DFT results

We ran r2SCAN meta-GGA on pyrite-type NiS₂ and found that its maximum on-site magnetic moment is 1.31 Bohr magnetons, its μ_0M_s is 0.00 T and its energy by which FM order is favored over the best competing order is -90 meV per magnetic atom. In experiments on it, the ordered moment is 1.17 μB (for Ni, 4.2 K, neutron powder diffraction).